According to r²SCAN+U, BaPuV2O8 (C2/m) has a number of electrons in occupied 3d states per V atom of 2.9, a normalized first moment of the occupied V 3d projected density of states about the VBM of -3.47 eV, a number of electrons in occupied 2p states per O atom of 4.8 and a normalized first moment of the occupied O 2p projected density of states about the VBM of -2.48 eV.

According to DFT (r2SCAN), Ta4FeP (P4/mcc) has a frequency of the highest phonon mode of 363 cm-1, a mean vibrational frequency of 173 cm-1, a TD derived from the average phonon frequency of 331 K, a max. phononic bandgap width of 0 cm-1, a ZPE of 32.1 meV atom⁻¹ and an isochoric specific heat capacity (298 K) of 0.172 kJ/(kg K).

At the r²SCAN+U level, CrSnO4 (C2/m) shows an electric field gradient Vzz at Cr of -5.77 ×10²¹ V/m², a (Vxx − Vyy)/Vzz at the Cr site of 0.15, an absolute value of eQV_zz/h at the chromium nucleus of 20.9 MHz, a max. NQR freq. (Cr) of 10.5 MHz, an electric field gradient Vzz at Sn of -4.72 ×10²¹ V/m² and a (Vxx − Vyy)/Vzz at the Sn site of 0.52.

At the DFT (r2SCAN) level, vanadyl phosphate (VPO5) (P4/nmm) (started as P4/n) shows a K0 of 69 GPa.

According to MACE-MPA-0 (machine-learned potential), Ta2WZrC4 (Cmmm) (remark: without LO-TO splitting) has an ω_max(Γ) of 666 cm-1.

At the r²SCAN+rVV10 level, TiPoTe (P3m1) shows a K0 of 31 GPa.

According to r²SCAN with spin–orbit coupling, TiMn6Al5 (Immm) has a Ti orbital magnetic moment (spin quantization axis along b) of -0.013 Bohr magnetons.

According to r²SCAN+U+rVV10, Cu2OF2 (C2/c) has a G of 30 GPa and an elastic modulus (E) of 84 GPa.

According to DFT (r2SCAN), BaAu4Bi (F-43m) has a Fermi-level density of states g(EF) in the presence of SOC of 0.44 per eV per atom.

In the lab, AlTi4N3 (P63/mmc) shows a shear modulus of 127 GPa (polycrystal, under 1 vol% TiN), a Young's modulus of 310 GPa (polycrystal, less than 1 vol% TiN), a Poisson's ratio of 0.22, a density of 4.6 g/cm³ (polycrystal, less than 1 vol% TiN) and a bulk modulus of 216 GPa (powder, synchrotron X-ray diffraction in a diamond anvil cell to 55 GPa). According to DFT (r2SCAN), AlTi4N3 (P63/mmc) has a G of 164 GPa, an elastic modulus (E) of 391 GPa, a Poisson's ratio of 0.19, a calculated density of 4.81 g/cm3, a bulk modulus under hydrostatic loading of 212 GPa and a universal anisotropy of 0.01.

According to DFT (r2SCAN), Be2TaN3 (Cc) has a calculated density of 6.91 g/cm3, a decomposition energy ΔEd (compound minus competing phases) of 30 meV atom⁻¹ and a cohesive energy of 6.18 eV atom⁻¹.

At the hybrid DFT (HSE06) level, ZnCo2Se4 (Fd-3m) shows a calculated band-gap energy of 1.08 eV.

At the hybrid DFT (HSE06) level, AuZn5 (P-62m) (at 5 GPa) (remark: without LO-TO splitting) shows an ω_max(Γ) of 219 cm-1.

At the DFT (r2SCAN) level, MoNi2Ga (P4/mmm) (on the lattice of MoNi2Al) shows a mean distance to the closest neighbouring atom of 2.509 Å and a mean distance between the gallium site and the 12 closest atoms of 2.537 Å.

At the DFT (PBEsol) level, CoPt2Ni3 (11-20) (P3m1) (6.6 Å film) shows a DOS within ~0.2 eV of EF of 1.458 states/eV per atom, a near-EF spin polarization of -64.69 % and a largest local magnetic moment (spin contribution) of 1.992 Bohr magnetons.

At the r²SCAN+rVV10 level, Ti4CuNi (P4/mmm) (at 4 GPa) shows a DOS within ~0.2 eV of EF of 0.596 states/eV per atom.